Within r²SCAN+rVV10, Ge–Te–S glass (30 at.% Ge, 50 at.% Te and 20 at.% S) (remark: a learned potential made the glass) is found to have a density d of 4.77 g/cc.
Within RPBE, beta-SnAg$_8$Se$_6$ (remark: it relaxed far from the starting structure) is found to have an E$_f$ of -0.14 eV per atom. In the lab, it shows a formation enthalpy of -320 kJ/mol (from the EMF of concentration cells).
Within r²SCAN, Au$_2$PtCa$_3$ in Cmmm is found to have a reflectivity for light of wavelength 450 nm of 51 %, a reflectivity for light of wavelength 550 nm of 62 %, a reflectivity for light of wavelength 633 nm of 60 % and a reflectivity for light of wavelength 650 nm of 58 %.
CoNb2N3 in P-62m (double counting: fixed, bands: pbesol, kelvin: 600) was studied in PBEsol+DMFT at 600 K with a fixed double counting, where its smaller of the magnetic-ion shares of the valence and conduction band edge states in DMFT, taken as 0 when no gap exists or a wide band sets it equals 0.00 %.
Within HSE06+D3, Bi$_3$SbSeTe$_5$ in R3m (under biaxial strain of +2% in the (0001) plane) is found to have an a-axis lattice constant of 4.391 angstrom, a length of lattice vector c of 60.17 angstrom, a ρ$_{calc}$ of 7.268 g/cc, an average nearest-neighbor distance of 3.041 angstrom, a shortest Te nearest-neighbour distance of 3.011 angstrom and a maximum first-shell bond length around tellurium of 3.261 angstrom.
FeRb$_2$I$_4$ in P2$_1$ was studied in r²SCAN+U+rVV10, where its Weiss temperature θ$_W$ equals -6.6 K.
D019 WIr3 in P63/mmc was studied in PBEsol + spin-orbit coupling, where its Δ$_{SC}$ equals 0.025 meV, its superconducting London penetration depth equals 50 nm, its superconducting coherence length equals 2900 nm, its renormalized Sommerfeld coefficient γ$_0$(1 + λ$_{ep}$) equals 6.9 mJ/(K² mol of formula units), its sum of the spin-up and spin-down DOS at the Fermi energy equals 0.54 per eV per atom and its unscreened plasma frequency equals 4.6 eV.
the Ge (110)/AlInAs$_2$ (112) [zincblende (110)] interface, fit 2 was studied in HSE06 (remark: not checked against measurements), where its valence band step from AlInAs$_2$ to Ge equals 0.67 eV and its conduction band step from AlInAs$_2$ to Ge equals -0.03 eV.
Within HSE06 + spin-orbit coupling, p-type transport in C$_{14}$H$_{12}$CdN$_8$S$_2$ in P$\bar{1}$ is found to have a Seebeck coefficient (1e+18 cm⁻³ doping, 900 K) of 706 μV/K, a Seebeck coefficient (1e+19 cm⁻³ doping, 900 K) of 507 μV/K, a Seebeck coefficient (1e+20 cm⁻³ doping, 900 K) of 309 μV/K and a Seebeck coefficient (1e+21 cm⁻³ doping, 900 K) of 115 μV/K.
Within r²SCAN, Pt$_2$KS$_3$ in R$\bar{3}$m (for T = 600 K) is found to have a median free path of the heat carriers of 16 nm, a median speed of heat-carrying phonons of 2.1 km s⁻¹ and a thermal-conductivity-weighted median phonon lifetime of 7.1 ps.
The (011) surface of MoCo2B4 in Immm (ending in B over B and Co) was studied in r²SCAN, where its work function Φ equals 5.18 eV.
HgMg$_2$LiF$_8$ in Cmmm was studied in HSE06, where its computed VBM–CBM gap equals 1.70 eV.
ZnPt$_5$As in P4/mmm was studied in r²SCAN, where its E$_f$ equals -0.36 eV per atom.
Within r²SCAN, AlPd$_3$Mg$_3$ in R$\bar{3}$m is found to have an interband imaginary permittivity ε″ at 0.5 eV of 72, an interband imaginary permittivity ε″ at 0.75 eV of 63, an interband imaginary permittivity ε″ at 1 eV of 48, an interband imaginary permittivity ε″ at 1.25 eV of 25, an interband imaginary permittivity ε″ at 1.5 eV of 15 and an interband imaginary permittivity ε″ at 2 eV of 6.2.
Within HSE06, an Al-on-Zn substitution in LiZn(CO$_3$)(OH) in Pmn2$_1$ (remark: further charges may be stable) is found to have a transition level ε(+/-) measured from the VBM of 5.13 eV and a transition level ε(+/-) measured down from the CBM of 0.80 eV.
Within r²SCAN with HSE06 band edges, a Co-on-Mg substitution in MgCaSi in Pnma (optimal growth conditions for forming the defect) is found to have a defect formation energy E^f for a mid-gap Fermi level of 1.24 eV.
Within HSE06, Au$_2$BaGeSe$_4$ in I222 is found to have a magnetization M of 0.00 μ_B/atom.
Within r²SCAN+rVV10, Na2Sr3US6 in C2/m is found to have a computed smallest valence-to-conduction band separation at the same k-point of 0.98 eV and a computed band gap with SOC of 0.86 eV.
Within r²SCAN, GaZnPtRh in Pmmm is found to have a G of 75.5 GPa, a modulus of elasticity of 201 GPa, a Poisson's ratio of 0.33, a ρ$_{calc}$ of 13 g/cc, a bulk modulus of 202 GPa and a universal anisotropy index (5G_V/G$_R$ + K$_V$/K$_R$ − 6) of 0.86.
Within HSE06, electrons as charge carriers in monoclinic Dy$_2$O$_3$ in C2/m is found to have a Seebeck coefficient (1e+18 cm⁻³ doping, 300 K) of -491 μV/K, a Seebeck coefficient (1e+19 cm⁻³ doping, 300 K) of -296 μV/K, a Seebeck coefficient (1e+20 cm⁻³ doping, 300 K) of -124 μV/K and a Seebeck coefficient (1e+21 cm⁻³ doping, 300 K) of -40 μV/K.
HgGdCsSe$_3$ in Cmcm was studied in r²SCAN+rVV10, where its rms displacement of Cs along the a axis at 298 K equals 0.144 angstrom, its root mean square displacement (RMSD) of Cs along the crystallographic b axis at 298 K equals 0.133 angstrom, its rms thermal displacement of Cs atoms parallel to c at 298 K equals 0.180 angstrom, its rms displacement of Gd along the a axis at 298 K equals 0.095 angstrom, its root mean square displacement (RMSD) of Gd along the crystallographic b axis at 298 K equals 0.125 angstrom and its rms thermal displacement of Gd atoms parallel to c at 298 K equals 0.099 angstrom.
Within Eliashberg theory (on r²SCAN's linear response, with PBEsol's spin-orbit correction), BiBa$_3$Br$_2$ in Immm is found to have a Sommerfeld constant from r2SCAN with any spin-orbit coupling correction included of 7.24 mJ/(mol K²), a superconducting transition temperature from anisotropic Eliashberg theory in r2SCAN, including any correction for spin-orbit coupling of 0.0 K, a r2SCAN electron-phonon coupling constant λ including any spin-orbit correction of 0.26, an isotropic Eliashberg T$_c$ (r2SCAN, SOC-corrected where applicable) of 0.0 K, a λ⟨ω²⟩ of 21.6 meV² and a logarithmic average phonon frequency ω$_{log}$ in r2SCAN, including any spin-orbit correction of 8.2 meV.
Fe$_6$CN$_2$ in C2/m was studied in r²SCAN, where its K$_0$ equals 162 GPa.
Within HSE06, PdYGe$_2$ in C2/m is found to have a near-Fermi-level density of states (DOS, window half-width ≈ 0.4 eV) of 0.281 states/eV per atom.
Within N12, Zr2CuGe in P4/mmm is found to have a lowest zone-center optical phonon frequency (negative if imaginary) of 71.37 cm^-1.
Within r²SCAN, NbVB3 in Cmcm is found to have an optical dielectric constant (real part, 633 nm) of -2.0 and an ε$_2$ at 633 nm of 22.
Within r²SCAN, Mg4Sb2O in I4/mmm is found to have a static dielectric constant κ of 25.8.
BeNa$_2$GeAs$_2$ in P3m1 was studied in r²SCAN shifted to the HSE06 gap, where its computed absorption edge offset above E$_g$ equals 0.26 eV, its optical absorption edge at 10 μm⁻¹ (direct transitions only) equals 2.21 eV, its coefficient of direct absorption for 589 nm light equals 6.8 per μm and its maximum theoretical PV efficiency for a 0.5-micrometer-thick absorber (direct absorption only) equals 21.7 %.
Within r²SCAN, InZn$_2$Mg$_3$ in P4/mmm is found to have a reflectivity for light of wavelength 450 nm of 80 %, a reflectivity for light of wavelength 550 nm of 75 %, a reflectivity for light of wavelength 633 nm of 77 % and a reflectivity for light of wavelength 650 nm of 81 %.
Within r²SCAN+rVV10, Sr$_2$In$_2$O$_5$ (100)/Ge (110) is found to have a smallest cross-interface atomic separation of 1.79 angstrom.
Within r²SCAN, SnY$_6$P$_3$S$_2$ in C2/m is found to have an unscreened free-carrier plasma energy ħω_p of 3.19 eV, a minimum unscreened ħω_p over polarizations of 2.82 eV, a lowest-energy plasmon of 16.35 eV, a total solar absorptance of an opaque surface of 63 %, a visible transmittance T$_{vis}$ at a film thickness of 10 nm of 54 % and a width of the hyperbolic region of 0.00 eV.
Mn2InPaO6 in R3 was studied in r²SCAN+U, where its electron density-of-states effective mass equals 32 m_e, its effective density of states in the conduction band at 300 K equals 4.6e+21 per cm³, its energy offset of the next same-spin conduction band equals 0.24 eV, its energy of the opposite-spin conduction band minimum above the CBM equals 0.01 eV, its hole effective mass m$_h$* equals 4.9 m_e and its valence-band density-of-states effective mass equals 6.0 m_e.